We ran r²SCAN on BaCN2 (Pnnm) and found that its atomic volume is 19 Å³/atom.

We ran GGA-PBEsol on rhombohedral CdSnO3(11-20) (thickness t = 8.2 Å) and found that its calculated Eg is 1.2 eV. When bulk CdSnO3 (ilmenite, R-3) is measured, the band gap is 3.07 eV.

When Ta2TiC3 (Immm) is calculated with PET-OMAD-S (machine-learned potential), the atomic volume is 11 Å³/atom.

We ran GGA-PBEsol on LaLiSi3 (#107) (with the lattice vectors of LaRhSi3) and found that its ρ × λ parallel to the c axis is 44.55 10⁻¹⁶ Ω m².

When Rb2NaMnF6 (#139) is calculated with r²SCAN+U (remark: the magnetic order is undecided), the total magnetic moment per atom is 0.4 μB/atom.

We ran r²SCAN+rVV10, from the optical spectrum on Y4CI5 (#12) and found that its Drude plasma frequency is 1.66 eV.

We ran r²SCAN+D4 on LiCd2Br2Cl3 (#156) (remark: without LO-TO splitting) and found that its maximum zone-center phonon frequency (no LO-TO splitting) is 430 cm-1.

When Ba3Sr2CaO6 (#25) is calculated with r²SCAN, the piezoelectric d coefficient for hydrostatic loading is 7.7 pC/N, the lowest principal piezoelectric d coefficient (E ∥ polar axis) is -8.9 pC/N, the largest shear piezoelectric strain constant is 21.7 pC/N and the highest piezoelectric coupling k² for thickness-shear vibration is 6.9 %.

When AgAuS (#57) is calculated with r²SCAN+rVV10, the atomic volume is 24 Å³/atom.

We ran PBE+D3 on AgIn (#187) (remark: without LO-TO splitting) and found that its maximum zone-center phonon frequency (no LO-TO splitting) is 155 cm-1.

When CaFeZnAs2 (#14) is calculated with r²SCAN, the DOS effective mass of electrons mde is 2.07 m_e, the lightest principal electron mass is 0.73 m_e, the electron effective mass in the heaviest direction is 2.14 m_e, the energy separation to the next conduction band at the CBM is 0.40 eV, the hole density-of-states effective mass is 4.80 m_e and the lowest hole effective mass in any crystal direction is 1.51 m_e.

We ran DFT-LDA on stishovite (SiO2) and found that its calculated Eg is 5.4 eV. In experiments on it, the optical gap is 8.75 eV (single crystal, 290 K, optical absorption threshold).

When CrW2O6 (Cm) is calculated with r²SCAN+U, the formation energy per atom is -2.2 eV atom⁻¹.

We ran r²SCAN on LiHfZrN3 (R-3m) and found that its density ρ is 7.78 g/cm³.

When NaCaCu2Sb2 (#164) is calculated with r²SCAN, the formation energy per atom is -0.5 eV atom⁻¹.

We ran PET-OMat-S (machine-learned potential) on WSiC2 (#186) and found that its lowest ω_opt(Γ) (< 0 if imaginary) is 57.30 cm-1.

When LiInO2 (#166) is calculated with HSE06@PBE, the calculated direct band gap is 3.761 eV.

We ran DFT-LDA on Mg2Si (Fm-3m) (-1.5% biaxial strain in the (001) plane) and found that its E_strained − E_unstrained is 4.531 meV/atom and its mean in-plane normal stress in the tension-positive convention is -2.211 GPa.

We ran r²SCAN+rVV10 on ZrTeSe (#164) and found that its formation energy per atom is -1.3 eV atom⁻¹.

We ran HSE on Lu4O5S (#164) and found that its calculated min. direct gap is 4.38 eV.

We ran r²SCAN on perovskite-type LuRh3B and found that its density ρ is 11.56 g/cm³, its E_compound − E_competing phases is -53 meV/atom, its cohesive energy of the solid is 6.22 eV atom⁻¹ and its total density of states (TDOS) at EF is 0.62 per eV per atom.

When antiperovskite Nd3TlN is calculated with GGA-PBE, the atomic volume is 26 Å³/atom.

We ran r²SCAN+rVV10 on BaMgTe2 (#140) and found that its density ρ is 5.25 g/cm³, its E_compound − E_competing phases is 51 meV/atom and its cohesive energy of the solid is 3.79 eV atom⁻¹.

We ran HSE on PbS (P63/mmc) and found that its calculated Eg is 0.4 eV. When PbS (Fm-3m) is measured, the band gap is 0.42 eV (300 K).

We ran r²SCAN on liberite (Li2BeSiO4) and found that its density ρ is 2.72 g/cm³, its E_compound − E_competing phases is -36 meV/atom and its cohesive energy of the solid is 5.70 eV atom⁻¹. When it is measured, the density is 2.688 g/cm³ (liberite).

We ran GW (G0W0 from PBE) on hexagonal La2O3 (+1% [11-20] uniaxial strain) and found that its calculated Eg is 5.4 eV. In experiments on unstrained La2O3 (P-3m1), the band gap is 6.0 eV (approximate).

We ran r²SCAN on Ti7Rh9 (#12) and found that its total magnetic moment per atom is 0.0 μB/atom.

We ran GGA-PBEsol on RuNiSi4 (#123) and found that its density ρ is 5.429 g/cm³, its average nearest-neighbor distance ⟨dNN⟩ is 2.354 angstrom, its lattice constant a is 3.840 angstrom, its c-axis length is 5.643 angstrom and its mean Ru-site bond distance (CN = 8) is 2.428 angstrom.

We ran GGA-PBEsol on rhombohedral BaTiO3 (pressurized to 7.5 GPa) and found that its atomic volume is 12 Å³/atom. In experiments on BaTiO3 (R3m) at ambient pressure, the volume is 12.84 Å³/atom (diffraction).

We ran r²SCAN with the coupling to phonons on ScZrTc4 (#216) and found that its electronic heat capacity coefficient γel (r2SCAN functional) is 41.94 mJ/(mol K²).

We ran DFT-LDA on CdSe (#194) (remark: doubtful: it includes the strain energy of another functional's geometry) and found that its formation energy per atom is -0.4 eV atom⁻¹. Experimentally, CdSe (α, P63mc) has a formation enthalpy of -143.1 kJ/mol (298.15 K, selected value from second and third law evaluations, vapour pressure and EMF).

When xenotime YPO4 (I41/amd) is calculated with GGA-PBEsol, the CBM effective mass is 1.44 m_e.